First-principles data

WPt2Ni [No. 139], (100)-oriented surface, t_film = 3.8 Å by PBEsol -> density of states within about 0.2 eV of the Fermi energy 1.256 states/eV per atom
C18H17FO4 [No. 2] by HSE06 -> calculated bandgap 2.54 eV
c-BN(110) with a PdSn3 overlayer by r2SCAN -> interface energy per unit area 3.41 J/m2
Sc8Ru2Pt [No. 44] by r2SCAN -> reflectance dip wavelength 460 nm, reflectance R(λ_dip) 46 %
InGaAl3Sb5 [Imm2] by r2SCAN -> CBM effective mass 0.10 m_e
CsSr2OsO5 [No. 71] by r2SCAN -> E_form -2.19 eV/atom
Sc2ZrInO [No. 123] by r2SCAN -> electron spin polarisation at ε_F -7 %
Zn5Te4S [No. 82], temperature: 600, bands: hse06, carriers: electrons, doping: 19 by strained cells' stresses (r²SCAN+rVV10) -> input longitudinal modulus for the AMSET calculation 93 GPa
BaIn2Se2S2 [No. 66], hole carriers by HSE06 with spin–orbit coupling -> S (900 K, doping 1e+18 cm⁻³) 693 uV/K, S (900 K, doping 1e+19 cm⁻³) 495 uV/K, S (900 K, doping 1e+20 cm⁻³) 302 uV/K, S (900 K, doping 1e+21 cm⁻³) 133 uV/K
La6RhSn2 [No. 189] by r2SCAN -> nearest-neighbour La–Rh distance 3.00 angstrom, nearest-neighbour La–Sn distance 3.40 angstrom
RbGd2CuSe4 [Cmcm] by r²SCAN+rVV10 -> 44 component of the elastic stiffness tensor in Voigt notation 20.5 GPa, 55 component of the elastic stiffness tensor in Voigt notation 27.1 GPa, 66 component of the elastic stiffness tensor in Voigt notation 41.1 GPa
CsCl-type YRh by r2SCAN -> E_form -0.88 eV/atom [experiment: formation enthalpy -152 kJ/mol (298 K, high temperature calorimetry)]
RbTiSn2Cl8 [P-1] by r²SCAN+U+rVV10 shifted to the HSE06 gap -> direct-transition absorption onset at α = 1 × 10⁴ cm⁻¹ 3.73 eV, calculated energy difference ΔE (absorption onset minus band gap) 0.98 eV, direct-transition absorption onset at α = 10 × 10⁴ cm⁻¹ 4.46 eV, direct optical absorption coefficient α at λ = 589 nm 0.00 per μm, ideal solar cell efficiency for a 0.5 μm thick absorber with direct absorption only 1.6 %
Ca2IrPd3Si4 [P-4m2] by r2SCAN -> DOS at the Fermi level (SOC included) 0.36 per eV per atom
KTh2(PO4)3 [C2/c] by r2SCAN -> DOS effective mass m_d* of the conduction band 20 m_e, effective density of states at the conduction band edge at 300 K 2.3e+21 cm⁻³, energy separation to the next conduction band 0.00 eV, effective mass of a hole (m*_h) 4.2 m_e, density-of-states mass m_d* for holes 5.6 m_e, effective density of states in the valence band at 300 K 3.4e+20 cm⁻³
orthorhombic Mo2C(111) on top of monoclinic HfO2(111) by r²SCAN+rVV10 -> closest atomic contact across the interface 2.09 angstrom, interfacial dipole shift 0.286 eV
Ba5As9 [No. 43] by r²SCAN+rVV10 -> mean Bader effective charge Q_B of Ba 1.33 e, mean Bader effective charge Q_B of As -0.74 e
Sc2Pd9Te [No. 123], Pt on the Pd site (Pt_Pd) (site 4 of 4), with 2.78% platinum by PBEsol -> density of states within about 0.4 eV of the Fermi energy 0.626 states/eV per atom
Na3B3O4(OH)4 [No. 9] by r2SCAN -> 44 component of the elastic stiffness tensor in Voigt notation 19.5 GPa, 55 component of the elastic stiffness tensor in Voigt notation 31.1 GPa, 66 component of the elastic stiffness tensor in Voigt notation 20.9 GPa, 15 component of the elastic stiffness tensor in Voigt notation 10.8 GPa, 25 component of the elastic stiffness tensor in Voigt notation -5.9 GPa, 35 component of the elastic stiffness tensor in Voigt notation -1.7 GPa
BaAg2S2 [No. 164], native S interstitial (S_i), under the most favorable growth conditions for the defect by r²SCAN with HSE06 band edges -> E_form (E_F at midgap) 1.35 eV
Sr2SiS4 [No. 11], O on the S site (O_S) (site 2 of 3), 1-in-16 replacement by r²SCAN0 -> calculated largest energy gap near the Fermi level 5.101 eV, calculated gap between the highest occupied and lowest unoccupied levels 5.101 eV [experiment: Sr2SiS4 (P21/m): optical gap 4.35 eV (roughly, the onset of absorption, at an unstated temperature, by diffuse reflectance, on a powder)]
BiCuSnS4 [No. 74], electrons as charge carriers by r²SCAN with spin–orbit coupling (remark: The undoped crystal's own electrons and holes change the coefficient by 10 μV/K or more up to 10¹⁹ per cm³ at 300 K, up to 10²⁰ at 600 K and up to 10²⁰ at 900 K, and the second set's often at heavier doping and lower temperature too. Those values hang on the overlap, and on giving electrons and holes the same relaxation time. r2SCAN can close a real gap. HSE06 gives these bands a gap of 0.29 eV) -> S (900 K, doping 1e+18 cm⁻³) -56 uV/K, S (900 K, doping 1e+19 cm⁻³) -59 uV/K, S (900 K, doping 1e+20 cm⁻³) -86 uV/K, S (900 K, doping 1e+21 cm⁻³) -61 uV/K
orthorhombic zinc germanium nitride, electrons as charge carriers by r²SCAN with spin–orbit coupling -> peak relaxation-time-normalized power factor at 300 K 1.8 ×10¹⁰ W/(m K² s), peak relaxation-time-normalized power factor at 600 K 5.0 ×10¹⁰ W/(m K² s), peak relaxation-time-normalized power factor at 900 K 8.9 ×10¹⁰ W/(m K² s)
Ba8Zn7Pd(CO3)8F16 [No. 174], spin-unpolarized by r2SCAN -> volume per atom 12.6 A^3/atom